Calculated properties

SnBi3 (space group R-3m) by r2SCAN+rVV10 → states at the Fermi level per eV per atom of its element (Sn 5s) 0.12, states at the Fermi level per eV per atom of its element (Sn 5p) 0.45, states at the Fermi level per eV per atom of its element (Bi 6s) 0.030, states at the Fermi level per eV per atom of its element (Bi 6p) 0.26
Ba4SiAs4 (space group P-43n) by r2SCAN + spin-orbit coupling → valence spin splitting 0.00 meV, conduction spin splitting 0.00 meV
hexagonal WC (space group P-6m2) by LDA (VWN) → density of states within about 0.2 eV of the Fermi level 0.152 states/eV per atom, mean Fermi velocity 5.350 10⁵ m/s
Mo3CrGa2C2 (space group P3m1) by r2SCAN meta-GGA → permittivity at 633 nm (ε1) 3.8, permittivity at 633 nm (ε2) 18
10H-zinc(II) sulfide (space group P6_3mc), point defect Al_Zn, crystallographic site 2a located at 0, 0, 0.2 by HSE06 hybrid DFT → transition level above valence band (+1/0) 3.34 eV, transition level below conduction band (+1/0) 0.04 eV [experiment: ZnS (phase not stated): defect level below the conduction band 100 meV (for Al, donor), defect level below the conduction band 0.1 eV (for Al, donor, Al on Zn site)]
La2Ag2O2TeSe (space group P4mm), point defect V_O by r2SCAN with HSE06 band edges (remark: further charges may be stable) → emission width at 300 K (electron capture at charge +2) 0.40 eV
InGaNSb(100) surface (space group Pmn2_1), 5.7 Å thick film by GAM (remark: doubtful: it includes the strain energy of another functional's geometry) → surface energy 0.26 J/m2
MoTe2 (molybdenum(IV) telluride) (space group P-6m2), hole-type charge carriers by HSE06 + spin-orbit coupling → highest power factor over relaxation time (300 K) 5.3 ×10¹⁰ W/(m K² s), highest power factor over relaxation time (600 K) 11 ×10¹⁰ W/(m K² s), highest power factor over relaxation time (900 K) 23 ×10¹⁰ W/(m K² s)
BaMg4Ge3 (space group P4/mmm) by r2SCAN meta-GGA → reflectance (450 nm) 55 %, reflectance (550 nm) 50 %, reflectance (633 nm) 47 %, reflectance (650 nm) 47 %
TbPdAl5 (space group P4/mmm) by HSE06 hybrid DFT (remark: without LO-TO splitting) → highest zone-center phonon 345 cm-1
Sr2Cu3AgGa4 (space group P-4m2) by r2SCAN meta-GGA → states at the Fermi level per eV per atom of its element (Sr 4d) 0.54, states at the Fermi level per eV per atom of its element (Cu 3d) 0.11, states at the Fermi level per eV per atom of its element (Ag 4d) 0.079, states at the Fermi level per eV per atom of its element (Ga 4s) 0.048, states at the Fermi level per eV per atom of its element (Ga 4p) 0.63
BaInO6I (space group P312) by r2SCAN meta-GGA → lowest optical phonon at the zone centre (negative if imaginary) 94.41 cm⁻¹, mean electronic relative permittivity 3.198, long-wavelength refractive index (mean over directions) 1.788, birefringence (extraordinary less ordinary index) -0.115
CdTe (cadmium(II) telluride), point defect Er_Cd, growth conditions giving the lowest defect formation energy by r2SCAN+rVV10 with HSE06 band edges (remark: further charges may be stable) → formation energy with Fermi level in mid gap 0.79 eV
Ge2SbS3 (space group P2_1/m), T = 600 K by r2SCAN+rVV10 (remark: metallic, and in good metals electrons carry most of the heat; the lattice part leaves out scattering by electrons, so may be too high) → lattice thermal conductivity 1.1 W/(m K), isotopically pure lattice thermal conductivity 1.1 W/(m K), lattice thermal conductivity in 100 nm grains 0.97 W/(m K), lattice thermal diffusivity 0.62 mm²/s, isochoric heat capacity 1.73 MJ/(m³ K), heat capacity weighted anharmonic linewidth percent of frequency 7.2
film of chalcopyrite ZnSnSb2(100) on chalcopyrite CuInTe2(001), lattice match 2 by r2SCAN+rVV10 → shortest distance across 2.51 Å
Ge4Se9 (space group Pca2_1), point defect F_Se, crystallographic site 4a located at 0.15, 0.34, 0.48 by r2SCAN+rVV10 with HSE06 band edges → transition level above valence band (+1/0) 0.97 eV, transition level below conduction band (+1/0) 1.30 eV, transition level above valence band (0/-1) 1.04 eV, transition level below conduction band (0/-1) 1.23 eV
CrNbS5 (space group P2_1/m), T = 300 K by r2SCAN+rVV10 → frequency below which heat is carried (50%) 68 cm-1, frequency below which heat is carried (90%) 147 cm-1
ZrNi6Ge6 (space group P6/mmm) by r2SCAN meta-GGA → mean Bader basin volume (Zr) 13.7 Å³, mean Bader basin volume (Ni) 11.4 Å³, mean Bader basin volume (Ge) 15.1 Å³
half-Heusler ScNiSb (space group F-43m) by r2SCAN + spin-orbit coupling (remark: The undoped crystal's own electrons and holes change the coefficient by 10 μV/K or more up to 10¹⁹ per cm³ at 600 K and up to 10²⁰ at 900 K, and the second set's often at heavier doping and lower temperature too. Those values hang on the gap, and on giving electrons and holes the same relaxation time. HSE06 gives these bands a gap of 0.35 eV) → undoped conductivity over relaxation time (300 K) 0.0083 ×10¹⁸ per Ω m s, undoped conductivity over relaxation time (600 K) 0.55 ×10¹⁸ per Ω m s, undoped conductivity over relaxation time (900 K) 2.9 ×10¹⁸ per Ω m s
Mg4SnTe4Se (space group Cm) by r2SCAN meta-GGA → calculated smallest direct gap 1.848 eV
TeO2 (tellurium(IV) oxide) (space group Fdd2) by GGA-PBEsol (remark: doubtful: it relaxed to a cell whose proportions differ from the given one's by over 8%) → volume 15.4 Å³/atom [experiment: TeO2 (P41212): volume 14.66 Å³/atom (diffraction)]
Na5Al3F14 (space group P4/mnc) by r2SCAN meta-GGA → density 3.06 g/cm³ [experiment: density 3 g/cm³ (chiolite, measured specific gravity)]
Ti2Ir9Zn (space group P4/mmm) by r2SCAN meta-GGA → shear modulus 141 GPa, Young's modulus 368 GPa, Poisson ratio 0.30, density 18.4 g/cm³, hydrostatic bulk modulus 307 GPa, universal anisotropy index 0.95
CrNbO4 (space group C2/m) by r2SCAN+U and HSE06 → electronic permittivity 4.53, ionic permittivity 8.58, refractive index 2.13, birefringence 0.088, reflectance below the gap 0.130, electronic polarisability 9.69 Å³ per formula unit